Calculated properties

rock-salt potassium chloride
functional: DFT (PBEsol)
cell parameter a: 6.247 Å
density ρ: 2.031 g cm⁻³
avg. NN distance rNN: 3.124 Å
average distance between K and its 6 nearest neighbours: 3.124 Å
lab value: a = 6.29 Å (298 K), density 1.99 g/cm³ (sylvine, cubic)

rhombohedral nickel(III) oxide (R-3, No. 148)
functional: r²SCAN+U
density ρ: 6.04 g cm⁻³
lab value: Ni2O3 (phase not stated): density 4.83 g/cm³

orthorhombic InGaBP3 (Imm2, No. 44), cell parameters taken from InGaBAs3
functional: revTPSS
computed lowest direct band-gap energy E_dir: 0.478 eV

rhombohedral Zn2MnWO6 (R3, No. 146)
functional: r²SCAN+U
atomic volume: 11 Å³ per atom

triclinic K5Ti3O8 (P-1, No. 2)
functional: r²SCAN+rVV10
atomic volume: 18 Å³ per atom

LiNbO2 (P63/mmc)
functional: r2SCAN meta-GGA
ion-clamped dielectric constant (r²SCAN): 8.22

trigonal SnSi7C8 (P3m1, No. 156), applied [0001]–[1-100] shear of +1.5%
functional: HSE06@PBE
computed Eg: 1.7 eV

tetragonal CsFeS2 (I-42d, No. 122)
functional: r2SCAN meta-GGA
total magnetic moment per atom: 0.0 Bohr magnetons per atom

rhombohedral HgZnS2 (R3m, No. 160), at a pressure of 6 GPa
functional: PET-MAD-S 1.6+D3(BJ) (machine-learned potential)
atomic volume: 21 Å³ per atom

tetragonal Th2In (I4/mcm, No. 140)
functional: r2SCAN meta-GGA
density ρ: 10.39 g cm⁻³
decomposition energy (negative if stable): 8 meV atom⁻¹
E_coh per atom: 5.04 eV atom⁻¹
density of states at the Fermi level: 0.81 per eV per atom

orthorhombic LiBa2LuSi2 (Pmc2_1, No. 26)
functional: r²SCAN+rVV10
atomic volume: 29 Å³ per atom

NaCu3S3 (P-6m2), no spin
functional: r2SCAN meta-GGA
formation energy from the elements: -0.5 eV atom⁻¹